Calculated properties

r²SCAN+rVV10 gives tetragonal RbSe4Y (No. 125) a bulk modulus of 40 GPa. r2SCAN meta-GGA gives orthorhombic NaSi6 (No. 63) a bulk modulus of 82 GPa. In experiments on NaSi6 (Cmcm), the bulk modulus is 87 GPa (powder, synchrotron X-ray diffraction in a diamond anvil cell). r²SCAN+rVV10 predicts that Bi2AuF12 (P-1) has a bulk modulus of 21 GPa. r2SCAN meta-GGA gives hexagonal vanadium monosulfide (No. 187) a bulk modulus of 133 GPa.